Within SOGGA, InCu [P63/mmc] (at p = 20 GPa) is found to have a mean atomic volume of 15.5 A^3/atom. Experimentally, ReB2 (P63/mmc) has a volume of 9.08 Å³/atom (diffraction). ReB2 [R-3m] was studied in DFT-PBEsol, where its mean atomic volume equals 8.8 A^3/atom. Measurements on TaSe2 (P63/mmc) find a volume of 21.58 Å³/atom (diffraction). 2H-TaSe2 [P63/mmc] (NSP calculation) was studied in r2SCAN+rVV10, where its mean atomic volume equals 22.4 A^3/atom. Au8In [I4/mmm] was studied in PET-MAD-S 1.6 (machine-learned potential), where its mean atomic volume equals 18.2 A^3/atom. NbMoGe4 [C2/m] was studied in PET-MAD-S 1.6 (machine-learned potential), where its mean atomic volume equals 15.6 A^3/atom. Within DFT-r2SCAN, LiAcNH [P4/nmm] is found to have a mean atomic volume of 14.4 A^3/atom. Within DFT-r2SCAN, Y6Ag2Ge [P-62m] is found to have a mean atomic volume of 27.1 A^3/atom. Th2Ni7 [R-3m] was studied in DFT-r2SCAN, where its mean atomic volume equals 14.4 A^3/atom.